BeZn3Se4 in P-43m was studied in PET-OMAD-S (machine-learned potential), where its mean linear thermal expansion coefficient at 300 K equals 7.788 10⁻⁶/K, its mean Grüneisen parameter at 300 K equals 0.838, its heat capacity at constant pressure at 300 K equals 183.52 J/(mol K) and its entropy at 298.15 K equals 259.28 J/(mol K).
Within PBE, B1 ZnO is found to have a mean linear thermal expansion coefficient at 300 K of 16.62 10⁻⁶/K, a mean Grüneisen parameter at 300 K of 2.331, a heat capacity at constant pressure at 300 K of 45.26 J/(mol K) and an entropy at 298.15 K of 50.78 J/(mol K). As measured, ZnO (Fm-3m) has a linear thermal expansion coefficient of 15.9 10⁻⁶/K (nanostructure, 298 K, X-ray powder diffraction). As measured, ZnO (P63mc) has a Grüneisen parameter of 0.81. As measured, ZnO (wurtzite, P63mc) has a standard entropy of 43.9 J/(mol K). As measured, ZnO (zincite, P63mc) has a heat capacity of 40.25 J/(mol K) (298 K).
Within PBEsol, rhombohedral Zr2ScB6 in R-3m, #166 is found to have a mean linear thermal expansion coefficient at 300 K of 4.874 10⁻⁶/K, a mean Grüneisen parameter at 300 K of 1.287, a heat capacity at constant pressure at 300 K of 144.90 J/(mol K) and an entropy at 298.15 K of 102.42 J/(mol K).
cubic YAg in Pm-3m, #221 was studied in PET-OMAD-S (machine-learned potential), where its mean linear thermal expansion coefficient at 300 K equals 16.30 10⁻⁶/K, its mean Grüneisen parameter at 300 K equals 1.875, its heat capacity at constant pressure at 300 K equals 50.22 J/(mol K) and its entropy at 298.15 K equals 91.74 J/(mol K).